Calculations on SrSm2BeO5 [P2221] with r²SCAN, harmonic yield a ratio of the lowest phonon gap's upper edge to its lower (1 if there is no gap) by r2SCAN of 1.03, a zero-point energy by r2SCAN of 62.9 meV per atom and a vibrational entropy at 298 K by r2SCAN of 194.4 J/(mol K).
With a learned potential, harmonic, at constant volume, on a structure that the potential relaxed and DFT didn't, we obtain for orthorhombic BKSe2 [#70] (element: K) a harmonic heat capacity at 298 K by a learned potential of 85.6 J/(mol K).
In experiments on O4TaY (I41/a), the melting point is 2363 K (DTA in sealed W crucibles). Calculations on M-type O4TaY with PET-MAD corrected by r²SCAN, by thermodynamic integration yield a melting point of 2123 K, a heat of fusion by a potential corrected by DFT of 120.0 kJ/mol and a change of volume on melting by a potential corrected by DFT of 11.1 %.
With a learned potential, harmonic, at constant volume, on a structure that the potential relaxed and DFT didn't, we obtain for cubic H2V [#225] (element: H) a harmonic heat capacity at 298 K by a learned potential of 26.1 J/(mol K).
With PET-OMAD-S (machine-learned potential), we obtain for CaAuBi [F-43m] a lowest optical phonon at the zone centre (negative if imaginary) of 93.56 cm⁻¹, a mean linear thermal expansion coefficient at 300 K of 17.10 10⁻⁶/K, a mean Grüneisen parameter at 300 K of 1.850, a heat capacity at constant pressure at 300 K of 74.85 J/(mol K) and an entropy at 298.15 K of 134.61 J/(mol K).
With PET-OMAD-S (machine-learned potential), we obtain for hexagonal AuGaO2 [#194] an entropy at 298.15 K of 93.44 J/(mol K).
Calculations on tetragonal Al3Cu [#139] with PET-OMAD-S (machine-learned potential) yield a lowest optical phonon at the zone centre (negative if imaginary) of 97.53 cm⁻¹, a mean linear thermal expansion coefficient at 300 K of 14.74 10⁻⁶/K, a thermal expansion coefficient across the c axis at 300 K of 16.40 10⁻⁶/K, a thermal expansion coefficient along the c axis at 300 K of 11.43 10⁻⁶/K, a mean Grüneisen parameter at 300 K of 1.525 and a heat capacity at constant pressure at 300 K of 94.04 J/(mol K).
Calculations on NaCl-type SrTe with PET-OMAD-S (machine-learned potential) yield a mean linear thermal expansion coefficient at 300 K of 14.03 10⁻⁶/K, a mean Grüneisen parameter at 300 K of 1.231, a heat capacity at constant pressure at 300 K of 49.70 J/(mol K) and an entropy at 298.15 K of 92.14 J/(mol K).